Compound & Symmetry & System & Method & E_vac − E_VBM [eV] & lab value \\
\hline
PbS3(100) & P21/m, no. 11 & terminated by Pb over S, from the bulk band edges & r2SCAN+rVV10 & 4.77 & - \\
Sr2P2O7 & Pnma & (011) surface, ending in Sr over O, from the bulk band edges & HSE & 6.22 & - \\
LaP2(110) & Cc, no. 9 & terminated by half a layer of P over 2 P, from the bulk band edges & r²SCAN & 4.84 & - \\
chalcopyrite AgAlSe2 & I-42d & (101) surface, ending in Ag over Se, from the bulk band edges & r²SCAN & 5.78 & - \\
CaZn2N2 & P-3m1 & (0001) surface & r²SCAN & 3.88 & - \\
Ba8ZrTi7O24 & I4mm & (100) surface, ending in ZrTi7O16 over Ba8O8, from the bulk band edges & r²SCAN & 6.60 & - \\
Li4SSe & P4/mmm & (101) surface, 6.7 Å film & vdW-DF2 & 4.90 & - \\
Cu3K3P2(0001) & R-3m, no. 166 & - & r2SCAN+rVV10 & 2.02 & - \\
PdMg2O4(010) & Cmmm, no. 65 & terminated by O over 2 Mg, from the bulk band edges & r²SCAN & 5.71 & - \\
RuCs2O2Cl4(100) & I4/mmm, no. 139 & film thickness 7.2 Å & GGA-PBEsol & 6.27 & - \\
3R-WS2(0001) & - & terminated by S over W, from the bulk band edges & r2SCAN+rVV10 & 5.21 & WS2 (R3m): surface ionisation energy = 5.74 eV (film, 1 layer) \\
WSr2O5(100) & Pnma, no. 62 & terminated by 2 O over Sr (out of SrW), O, W (out of SrW) and O, from the bulk band edges & HSE & 6.44 & - \\
perovskite RuYO3(001) & - & terminated by 2 O over O, from the bulk band edges & r²SCAN & 4.39 & - \\
Ba2UO10P2(001) & C2/m, no. 12 & terminated by O over O and Ba, from the bulk band edges & r²SCAN & 6.71 & - \\
β-Ge3N4(11-20) & P63/m, no. 176 & terminated by half a layer of N over Ge, from the bulk band edges & HSE & 7.01 & - \\
MgSe2(101) & Pnnm, no. 58 & terminated by Se over Mg, from the bulk band edges & r²SCAN & 5.57 & - \\
C2H10AlB5N2O10(100) & Pc, no. 7 & terminated by H over OH2, from the bulk band edges & r2SCAN+rVV10 & 6.47 & - \\
alpha-MnTe & P63/mmc & (20-23) surface & r²SCAN & 4.81 & MnTe (P63mc): surface ionisation energy = 5 eV (film, UPS work function plus XPS valence-band maximum) \\
orthorhombic Ca2Si(001) & - & terminated by Ca over Si, from the bulk band edges & r²SCAN & 2.61 & - \\
MnSr2Sb2(100) & Pnma, no. 62 & terminated by half a layer of Sb over 2 Sb and Mn, from the bulk band edges & r2SCAN+rVV10 & 4.87 & - \\
β-SrCN2 & R-3m & (01-12) surface & r2SCAN+rVV10 & 4.44 & - \\
PbB2Se4 & I422 & (100) surface, 7.4 Å film & GGA-PBEsol & 5.52 & - \\
hexagonal GaYO3(21-30) & P63cm, no. 185 & terminated by half a layer of O over 0.5 Ga (out of YGaO), half a layer of O, YGa0.5O2 (out of GaYO3) and GaYO3, from the bulk band edges & r²SCAN & 6.23 & - \\
LaSiP3(102) & P21/c, no. 14 & terminated by La over P, from the bulk band edges & HSE & 4.76 & - \\